When Ti2Br5F [Amm2] is calculated with PBEsol+DMFT, the largest long-lived d-shell local moment in the paramagnetic state is 0.530 μ_B, the instantaneous d-shell moment (maximum over sites) is 1.424 μ_B and the quasiparticle mass renormalization is 1.630.
We ran r²SCAN on a Bi2Sc3Se(10-10) slab [P63/mmc] and found that its r2SCAN energy change on adsorption of NH3 without dissociation is -1.45 eV.
When a thin (010)-oriented layer of CuPdCa3 (≈8-Å-thick layer with the outermost Ca substituted by Sr, indices in the ordered crystal's lattice basis) is calculated with PBEsol, the vacuum work function is 2.78 eV.
When RbGe3As3 [Pnma] is calculated with r²SCAN, the ε_∞ (r2SCAN) is 10.05.
We ran r2SCAN+rVV10 with HSE06 band edges on V_Te in Zn2TeSe [I-42d] (optimal growth conditions for forming the defect) and found that its formation energy ΔE_f with the Fermi level at the center of the bandgap is 2.34 eV.
When bcc lanthanum metal is calculated with r²SCAN, the d(log moment)/d(log volume) is -0.20 and the bulk modulus is 26.1 GPa. In experiments on La (4-layer polytype, P63/mmc), the bulk modulus is 27.9 GPa (CRC handbook value).
When Sn2Cu2Ba [P4/nmm] is calculated with r²SCAN, the ⟨q_Bader⟩(Ba) is 1.24 e, the ⟨q_Bader⟩(Cu) is -0.36 e and the ⟨q_Bader⟩(Sn) is -0.26 e.
When SrPt [Pnma] is calculated with r²SCAN, the N_4d(E_F) of Sr in states/(eV·Sr atom) is 0.041 and the N_5d(E_F) of Pt in states/(eV·Pt atom) is 0.066.
We ran optB86b-vdW on ScGe2SbSeS4 [Cm] and found that its computed smallest valence-to-conduction band gap at the same k-point is 0.962 eV.
We ran r²SCAN on Ga2IrRh [P4/mmm] and found that its bulk modulus K is 228 GPa.
When AsSeS [P21] is calculated with HSE06 with spin–orbit coupling, the undoped conductivity σ divided by scattering time τ at 900 K is 7.2e-05 ×10¹⁸ per Ω m s.
When Al4NbHf [F-43m] is calculated with PBEsol (remark: without LO-TO splitting), the highest-frequency Γ mode without LO–TO splitting is 535 1/cm.